Promethium (Pm) has a first ionisation energy of 5.58 eV.

The measured first ionisation energy of technetium (Tc) is 7.12 eV.